defect chalcopyrite CdIn2Te4 [I-4] by r²SCAN+rVV10 -> constant-volume heat capacity (Cv, 50 K) 91.0 J/(mol K), constant-volume heat capacity (Cv, 100 K) 140.7 J/(mol K), constant-volume heat capacity (Cv, 200 K) 164.5 J/(mol K), constant-volume heat capacity (Cv, 298 K) 170.1 J/(mol K), constant-volume heat capacity (Cv, 600 K) 173.6 J/(mol K), constant-volume heat capacity (Cv, 1000 K) 174.3 J/(mol K)
stillwellite-type BaBAsO5 by r2SCAN -> constant-volume heat capacity (Cv, 50 K) 29.6 J/(mol K), constant-volume heat capacity (Cv, 100 K) 62.4 J/(mol K), constant-volume heat capacity (Cv, 200 K) 104.8 J/(mol K), constant-volume heat capacity (Cv, 298 K) 133.6 J/(mol K), constant-volume heat capacity (Cv, 600 K) 174.4 J/(mol K), constant-volume heat capacity (Cv, 1000 K) 189.6 J/(mol K)
L12 Cu3Au [Pm-3m] by r2SCAN -> constant-volume heat capacity (Cv, 50 K) 34.4 J/(mol K), constant-volume heat capacity (Cv, 100 K) 70.4 J/(mol K), constant-volume heat capacity (Cv, 200 K) 90.8 J/(mol K), constant-volume heat capacity (Cv, 298 K) 95.6 J/(mol K), constant-volume heat capacity (Cv, 600 K) 98.8 J/(mol K), constant-volume heat capacity (Cv, 1000 K) 99.2 J/(mol K) [experimental value: heat capacity 24.5 J/(mol K) for Cu0.75Au0.25 (298.15 K, isothermal calorimetry)]
orthorhombic sodium ozonide (NaO3) [Imm2] by r2SCAN -> constant-volume heat capacity (Cv, 50 K) 20.4 J/(mol K), constant-volume heat capacity (Cv, 100 K) 47.6 J/(mol K), constant-volume heat capacity (Cv, 200 K) 68.0 J/(mol K), constant-volume heat capacity (Cv, 298 K) 77.6 J/(mol K), constant-volume heat capacity (Cv, 600 K) 90.8 J/(mol K), constant-volume heat capacity (Cv, 1000 K) 96.0 J/(mol K)